## ScTiB4 (space group P6/mmm)
PET-MAD-S 1.6 (machine-learned potential) results
elastic stiffness constant C44: 196.2 GPa
νH: 0.102
longitudinal acoustic velocity (polycrystalline average): 10.57 km s⁻¹
shear sound speed (polycrystalline): 7.033 km s⁻¹
θD from the mean sound velocity: 1093 K
lab value: Sc0.5Ti0.5B2 (alloy, P6/mmm): Debye temperature 1060 K (calorimetric)

## Ba5Bi2OTe (space group No. 123)
r2SCAN+rVV10 results
E_hull: 32 meV atom⁻¹
cohesive energy of the solid: 4.18 eV/atom
ρ_calc: 5.93 g/cm³
formation energy E_f calculated with spin–orbit coupling (SOC): -1.770 eV/atom

## KNb3O8 (potassium triniobate) (space group No. 63)
HSE06 results
calculated energy gap: 4.13 eV
lab value: band gap 3.7 eV (powder)

## amorphous silicon phosphorus aluminum oxide (P/(Si+P+Al) = 0.3, Al/(Si+P+Al) = 0.1)
r2SCAN+rVV10 results
remark: a learned potential made the glass
density d: 2.31 g/cm³

## Zr2TiS3Se3, zirconium-site tantalum (next to 3 S and 3 Se) in a sheet, 1 in 6
HSE06 results
calculated width of the largest electronic gap close to EF: 0.544 eV
calculated energy separation between the highest filled and lowest empty states: 0.000 eV
net magnetic moment of the simulation cell (spin only): 1 μ_B
maximum site-projected spin moment: 0.255 μ_B

## Ba2LaIrO6 (space group No. 12), -1% biaxial strain in the (001) plane
r²SCAN results
cell volume per atom: 15.7 Å³ per atom

## Rb3HCl2 (space group No. 164)
HSE06+BSE results
binding energy Eb of the lowest-energy direct exciton: 1.352 eV
lowest optically allowed excitonic transition energy: 3.458 eV
589 nm refractive index with excitonic contributions included: 1.775

## NiRh4ZnAl2 (space group No. 123)
r²SCAN results
hyperbolic spectral bandwidth Δ(ħω): 0.00 eV
interband ε2 averaged over 800–2500 nm: 31

## EuMg2AgSi (space group No. 107)
SevenNet-0 (machine-learned potential) results
lowest q = 0 optical phonon frequency ν_opt (minus sign if imaginary): 75.39 cm^-1

## KAgSe (space group No. 63)
HSE06 results
calculated smallest direct band-gap energy Eg,dir: 3.11 eV

## AgLa2 (space group No. 123)
PBEsol results
lowest q = 0 optical phonon frequency ν_opt (minus sign if imaginary): 41.21 cm^-1

## TiTaGaC (space group No. 187)
r²SCAN results
average partial charge on titanium by Bader partitioning: 1.51 e
average partial charge on tantalum by Bader partitioning: 1.32 e
average partial charge on gallium by Bader partitioning: -0.81 e
average partial charge on carbon by Bader partitioning: -2.02 e

## Cu2ZnSiS4 (space group Pc), +1.2% biaxial strain in the (100) plane
PBEsol results
lowest q = 0 optical phonon frequency ν_opt (minus sign if imaginary): 68.59 cm^-1
average high-frequency dielectric constant: 7.773
directionally averaged long-wavelength refractive index: 2.788

## BiPoI (space group No. 156)
r2SCAN+rVV10 results
E_form: -0.36 eV/atom

## film of P21/m zirconium tritelluride (001) on Fd-3m magnesium aluminate (110)
r2SCAN+rVV10 results
shortest interatomic distance across the interface: 2.92 Å
dipole-induced potential shift at the interface: -0.620 eV

## Y3NiSn3Ge2 (space group No. 189)
r²SCAN results
intraband plasma frequency: 3.67 eV
Fermi velocity vF (rms): 4.45 ×10⁵ m/s
electrical resistivity times electron MFP: 17.8 ×10⁻¹⁶ Ω m²
ωp,min: 2.68 eV
maximum Drude plasma frequency: 4.08 eV
resistivity–mean free path product along the best axis: 14.8 ×10⁻¹⁶ Ω m²

## Sc11Rh4 (space group Fm-3m)
r²SCAN results
saturation magnetic polarisation Js: 0.017 T
spin polarization at the Fermi level: 4 %

## Mn3Co4Al (space group I4/mmm), (114) surface
r²SCAN results
E_surf: 2.40 J/m²

## Na2MgCoF6 (space group No. 146)
CAM-B3LYP results
net spin moment: 0.30 μB per atom

## SrBi2F8 (space group C2/m), holes
HSE06 + spin-orbit coupling results
Seebeck coefficient (1e+18 cm⁻³ doping, 900 K): 752 uV/K
Seebeck coefficient (1e+19 cm⁻³ doping, 900 K): 554 uV/K
Seebeck coefficient (1e+20 cm⁻³ doping, 900 K): 356 uV/K
Seebeck coefficient (1e+21 cm⁻³ doping, 900 K): 164 uV/K

## Y2Ti2O5Te2 (space group I4/mmm)
r2SCAN+rVV10 results
N_4d(EF) of Y in states/(eV·Y atom): 0.11
N_3d(EF) of Ti in states/(eV·Ti atom): 0.36
N_2p(EF) of O in states/(eV·O atom): 0.012
N_5s(EF) of Te in states/(eV·Te atom): 0.002
N_5p(EF) of Te in states/(eV·Te atom): 0.42

## cubic indium(III) phosphide (space group No. 216)
r2SCAN+rVV10 and r2SCAN results
strongest IR peak position: 300 cm^-1
IR intensity of the most intense mode: 788 km/mol
sum of IR intensities: 788 km/mol
highest LO frequency of the IR-active modes: 342 cm^-1
lab value: zone-centre LO phonon 345 cm⁻¹ (zincblende)

## Na3HPo (space group No. 221)
HSE06 results
calculated smallest direct band-gap energy Eg,dir: 2.96 eV
calculated Eg (with SOC): 2.26 eV
calculated lowest direct energy gap with spin–orbit effects: 2.26 eV

## ZrPd5Ag2 (space group I4/mmm)
PBEsol results
cell volume per atom: 15.6 Å³ per atom

## BaAg2SnAs (space group No. 107)
r2SCAN+rVV10 results
ε2^inter(0.5 eV): 9.9
ε2^inter(0.75 eV): 6.8
ε2^inter(1 eV): 9.9
ε2^inter(1.25 eV): 11
ε2^inter(1.5 eV): 17
ε2^inter(2 eV): 12

## Fe2Rh6Ir (space group No. 12)
r²SCAN results
largest sphere-integrated spin magnetic moment: 3.27 μ_B

## Y2IrGe, (010)-oriented film, about 8 Å thick (on the ordered crystal's own axes)
PBEsol results
calculated energy gap: 0.00 eV

## SrZnOTe (space group P63mc), at 300 K
r²SCAN results
50% quantile of the κL-weighted phonon frequency distribution: 51 cm^-1
90% quantile of the κL-weighted phonon frequency distribution: 122 cm^-1

## FePt2 (space group No. 63)
r²SCAN results
intraband plasma frequency: 4.80 eV
Fermi velocity vF (rms): 4.47 ×10⁵ m/s
electrical resistivity times electron MFP: 11.7 ×10⁻¹⁶ Ω m²
ωp,min: 4.53 eV
maximum Drude plasma frequency: 4.94 eV
resistivity–mean free path product along the best axis: 10.3 ×10⁻¹⁶ Ω m²

## a-Se-As-S (33 at.% As and 14 at.% S, balance Se)
r2SCAN+rVV10 results
remark: a learned potential made the glass
mean Z*_As: 1.84 e
mean Z*_S: -1.20 e
mean Z*_Se: -0.84 e

## La12MgAl3 (space group P4/mmm)
r²SCAN results
electric field gradient Vzz at Mg: 0.08 ×10²¹ V/m²
ηQ(Mg): 0.00
magnitude of CQ(Mg): 0.372 MHz
highest pure quadrupole resonance frequency of magnesium: 0.112 MHz

## WGa9 (space group No. 123)
r²SCAN results
cell volume per atom: 20.0 Å³ per atom